Computed values

With r2SCAN, harmonic, at constant volume, we obtain for BaCs3SbTe (P3m1) (element: Ba) a harmonic heat capacity at 298 K by r2SCAN of 148.2 J/(mol K).
Calculations on the Pt-Au-Cu compound PtAuCu6 (Fm-3m) with DFT-PBEsol yield a mean linear thermal expansion coefficient at 300 K of 12.25 10⁻⁶/K, a mean Grüneisen parameter at 300 K of 2.152, a heat capacity at constant pressure at 300 K of 195.60 J/(mol K) and an entropy at 298.15 K of 276.48 J/(mol K).
Calculations on CuAc2CsSeS3 (Cmcm) (element: Cu) with PBEsol, harmonic, at constant volume yield a harmonic heat capacity at 298 K by PBEsol of 190.4 J/(mol K).
In experiments on VB2 (AlB2 type, P6/mmm) at ambient pressure, the linear thermal expansion coefficient is 7.5 10⁻⁶/K. In experiments on VB2 (P6/mmm) at ambient pressure, the linear thermal expansion coefficient is 7.6 10⁻⁶/K, the linear thermal expansion coefficient is 4.7 10⁻⁶/K (in the basal plane, 300 K, high-temperature X-ray powder diffraction) and the heat capacity is 46.98 J/(mol K) (298 K). With DFT-PBE, we obtain for AlB2-type VB2 (P6/mmm) (at a pressure of 15 GPa) a lowest optical phonon at the zone centre (negative if imaginary) of 507.8 cm⁻¹, a mean linear thermal expansion coefficient at 300 K of 4.496 10⁻⁶/K, a thermal expansion coefficient across the c axis at 300 K of 2.776 10⁻⁶/K, a thermal expansion coefficient along the c axis at 300 K of 7.938 10⁻⁶/K, a mean Grüneisen parameter at 300 K of 1.413 and a heat capacity at constant pressure at 300 K of 44.01 J/(mol K).
With a learned potential, harmonic, on a structure that the potential relaxed and DFT didn't, we obtain for Li2NaKS2O8 (P3) a ratio of the lowest phonon gap's upper edge to its lower (1 if there is no gap) by a learned potential of 1.03, a zero-point energy by a learned potential of 86.1 meV per atom and a vibrational entropy at 298 K by a learned potential of 267 J/(mol K).
Experiment gives Pd (Fm-3m) a linear thermal expansion coefficient of 11.7 10⁻⁶/K (annealed), a Grüneisen parameter of 2.23 (fcc), a heat capacity of 26.3 J/(mol K) (fcc, 293 K) and a standard entropy of 8.9 cal/(mol K) (298 K). With DFT-PBEsol, we obtain for Pd a mean linear thermal expansion coefficient at 300 K of 10.39 10⁻⁶/K, a mean Grüneisen parameter at 300 K of 2.216, a heat capacity at constant pressure at 300 K of 25.61 J/(mol K) and an entropy at 298.15 K of 36.08 J/(mol K).
Calculations on tantalum hydride (TaH) (Cccm) (element: H) with a learned potential, harmonic, at constant volume, on a structure that the potential relaxed and DFT didn't yield a harmonic heat capacity at 298 K by a learned potential of 25.6 J/(mol K).
With PBEsol, quasi-harmonic to first order, at constant pressure, with the electrons' part, if any, we obtain for the Na-Mg-Ga compound NaMgGa4 (P-6m2) a heat capacity at constant pressure at 300 K by PBEsol of 151.2 J/(mol K).
With PBEsol, quasi-harmonic to first order, at constant pressure, we obtain for lithium lanthanum iodide (LiLaI2) (R-3m) a heat capacity at constant pressure at 300 K by PBEsol of 102.4 J/(mol K).
With DFT-PBEsol, we obtain for the Ta-Ru compound TaRu3 (Pm-3m) a lowest optical phonon at the zone centre (negative if imaginary) of 126.1 cm⁻¹, a mean linear thermal expansion coefficient at 300 K of 7.455 10⁻⁶/K, a mean Grüneisen parameter at 300 K of 2.405, a heat capacity at constant pressure at 300 K of 99.80 J/(mol K) and an entropy at 298.15 K of 139.60 J/(mol K).
With DFT-PBEsol, we obtain for the Ta-Ti-Al compound TaTiAl6 (Cmmm) a mean linear thermal expansion coefficient at 300 K of 9.397 10⁻⁶/K, a mean Grüneisen parameter at 300 K of 1.506, a heat capacity at constant pressure at 300 K of 178.96 J/(mol K) and an entropy at 298.15 K of 185.52 J/(mol K).
Calculations on CsHoZnTe3 (Cmcm) with PBEsol, harmonic, at constant volume yield a harmonic heat capacity at 298 K by PBEsol of 146.4 J/(mol K).
As measured, BaCl2 (C23, Pnma) has a heat capacity of 75.3 J/(mol K) (298 K). As measured, BaCl2 (Pnma) has a standard entropy of 123.7 J/(mol K) (298.15 K, evaluated compilation). Calculations on cubic BaCl2 (Fm-3m) with PET-OMAD-S (machine-learned potential) yield a lowest optical phonon at the zone centre (negative if imaginary) of 122.8 cm⁻¹, a mean linear thermal expansion coefficient at 300 K of 30.83 10⁻⁶/K, a mean Grüneisen parameter at 300 K of 2.337, a heat capacity at constant pressure at 300 K of 77.43 J/(mol K) and an entropy at 298.15 K of 128.01 J/(mol K).
Calculations on lanthanum palladium germanide (LaPdGe2) (Cmcm) with PBEsol, quasi-harmonic to first order, at constant pressure yield a heat capacity at constant pressure at 300 K by PBEsol of 98.8 J/(mol K).
Calculations on ZnMgNF (P4/mmm) (element: Zn) with PBEsol, harmonic yield a ratio of the lowest phonon gap's upper edge to its lower (1 if there is no gap) by PBEsol of 1.05, a zero-point energy by PBEsol of 52.6 meV per atom, a vibrational entropy at 298 K by PBEsol of 98.4 J/(mol K), a harmonic heat capacity at 298 K by PBEsol of 83.2 J/(mol K), a mean frequency of Zn's vibrations by PBEsol of 180 cm⁻¹ and a root-mean-square displacement of Zn along one axis at 298 K by PBEsol of 0.082 Å.
Calculations on the Zr-Ni-Bi compound Zr5NiBi3 (P63/mcm) with PBEsol, quasi-harmonic to first order, at constant pressure, with the electrons' part, if any yield a heat capacity at constant pressure at 300 K by PBEsol of 225.0 J/(mol K).
With a learned potential, harmonic, on a structure that the potential relaxed and DFT didn't, we obtain for gadolinium cobalt nickel boride (GdCo2NiB2) (Cmmm) a ratio of the lowest phonon gap's upper edge to its lower (1 if there is no gap) by a learned potential of 1.03, a zero-point energy by a learned potential of 52.9 meV per atom and a vibrational entropy at 298 K by a learned potential of 141.0 J/(mol K).
Calculations on L21 GaNi2Zr with DFT-PBEsol yield a lowest optical phonon at the zone centre (negative if imaginary) of 102.1 cm⁻¹, a mean linear thermal expansion coefficient at 300 K of 12.92 10⁻⁶/K, a mean Grüneisen parameter at 300 K of 2.252, a heat capacity at constant pressure at 300 K of 99.64 J/(mol K) and an entropy at 298.15 K of 145.44 J/(mol K).
With DFT-PBEsol, we obtain for Al2PAs (P-4m2) a lowest optical phonon at the zone centre (negative if imaginary) of 114.0 cm⁻¹, a mean linear thermal expansion coefficient at 300 K of 3.311 10⁻⁶/K, a mean Grüneisen parameter at 300 K of 0.480, a heat capacity at constant pressure at 300 K of 85.64 J/(mol K) and an entropy at 298.15 K of 97.92 J/(mol K).
With a learned potential, harmonic, on a structure that the potential relaxed and DFT didn't, we obtain for TaPdAu2 (Pmmn) (element: Au) a ratio of the lowest phonon gap's upper edge to its lower (1 if there is no gap) by a learned potential of 1, a zero-point energy by a learned potential of 22.9 meV per atom, a vibrational entropy at 298 K by a learned potential of 159.2 J/(mol K), a mean frequency of Au's vibrations by a learned potential of 112 cm⁻¹ and a root-mean-square displacement of Au along one axis at 298 K by a learned potential of 0.068 Å.
Measurements on Na2S (Fm-3m) find a heat capacity of 20.299 cal/(mol K) (298 K) and a standard entropy of 23.4 cal/(mol K) (298 K). Calculations on antifluorite Na2S (Fm-3m) with PET-OMAD-S (machine-learned potential) yield a lowest optical phonon at the zone centre (negative if imaginary) of 185.7 cm⁻¹, a mean linear thermal expansion coefficient at 300 K of 32.55 10⁻⁶/K, a mean Grüneisen parameter at 300 K of 1.629, a heat capacity at constant pressure at 300 K of 74.10 J/(mol K) and an entropy at 298.15 K of 97.83 J/(mol K).
Experimentally, LiF (Fm-3m) has a linear thermal expansion coefficient of 34.4 10⁻⁶/K (cubic), a Grüneisen parameter of 1.66, a heat capacity of 40.4 J/(mol K) (283 K) and a standard entropy of 35.65 J/(mol K) (rock-salt, 298 K). With PET-OMAD-S (machine-learned potential), we obtain for LiF (Fm-3m) a mean linear thermal expansion coefficient at 300 K of 32.84 10⁻⁶/K, a mean Grüneisen parameter at 300 K of 1.853, a heat capacity at constant pressure at 300 K of 42.96 J/(mol K) and an entropy at 298.15 K of 36.16 J/(mol K).
With PBEsol, harmonic, we obtain for the Li-Mg-Cu compound Li3Mg3Cu (R3m) a ratio of the lowest phonon gap's upper edge to its lower (1 if there is no gap) by PBEsol of 1.09, a zero-point energy by PBEsol of 39.2 meV per atom, a vibrational entropy at 298 K by PBEsol of 204.4 J/(mol K) and a harmonic heat capacity at 298 K by PBEsol of 158.2 J/(mol K).
Calculations on cesium cadmium bromide (CsCdBr3) (Imma) with PBEsol, harmonic, at constant volume yield a harmonic heat capacity at 298 K by PBEsol of 123.0 J/(mol K).
Calculations on niobium platinum germanide (NbPtGe) (Pnma) with PET-OMAD, quasi-harmonic to first order, at constant pressure (on a structure that the potential relaxed and DFT didn't) yield a heat capacity at constant pressure at 300 K by a learned potential of 72.9 J/(mol K).
Calculations on HfSiS (P4/nmm) with DFT-PBEsol yield a lowest optical phonon at the zone centre (negative if imaginary) of 104.0 cm⁻¹, a mean linear thermal expansion coefficient at 300 K of 7.699 10⁻⁶/K, a thermal expansion coefficient across the c axis at 300 K of 7.382 10⁻⁶/K, a thermal expansion coefficient along the c axis at 300 K of 8.333 10⁻⁶/K, a mean Grüneisen parameter at 300 K of 1.534 and a heat capacity at constant pressure at 300 K of 66.24 J/(mol K).
With PET-OMAD, quasi-harmonic to first order, at constant pressure (on a structure that the potential relaxed and DFT didn't), we obtain for Zr2TaCN2 (I4/mmm) a heat capacity at constant pressure at 300 K by a learned potential of 116.4 J/(mol K).
Calculations on LiAlP2S6 (P312) (element: Li) with r2SCAN+rVV10, harmonic, at constant volume yield a harmonic heat capacity at 298 K by r2SCAN of 209 J/(mol K).
Experimentally, Hf3AlN (phase not stated) has a heat capacity of 124 J/(mol K) (ceramic, 298 K). Calculations on hafnium aluminum nitride (Hf3AlN) (Cmcm) with PET-OMAD, quasi-harmonic to first order, at constant pressure, on a structure that the potential relaxed and DFT didn't yield a heat capacity at constant pressure at 300 K by a learned potential of 111.0 J/(mol K).
With r2SCAN, quasi-harmonic to first order, at constant pressure, we obtain for BaHfB2O6 (R-3) a heat capacity at constant pressure at 300 K by r2SCAN of 165 J/(mol K).
Calculations on cubic antiperovskite Ca3NSb with DFT-PBEsol yield a lowest optical phonon at the zone centre (negative if imaginary) of 112.1 cm⁻¹, a mean linear thermal expansion coefficient at 300 K of 12.59 10⁻⁶/K, a mean Grüneisen parameter at 300 K of 1.391, a heat capacity at constant pressure at 300 K of 115.15 J/(mol K) and an entropy at 298.15 K of 151.20 J/(mol K).
When MoCaO4 (I41/a) is measured, the linear thermal expansion coefficient is 15.9 10⁻⁶/K (scheelite, polycrystal, 298 to 1123 K, dilatometry), the Grüneisen parameter is 0.884 (293 K, Hill average from single-crystal elastic constants), the heat capacity is 115 J/(mol K) (tetragonal) and the standard entropy is 121.7 J/(mol K) (298.15 K, low-temperature heat capacity). Calculations on scheelite-type MoCaO4 with DFT-PBEsol yield a mean linear thermal expansion coefficient at 300 K of 12.48 10⁻⁶/K, a mean Grüneisen parameter at 300 K of 1.246, a heat capacity at constant pressure at 300 K of 115.08 J/(mol K) and an entropy at 298.15 K of 123.12 J/(mol K).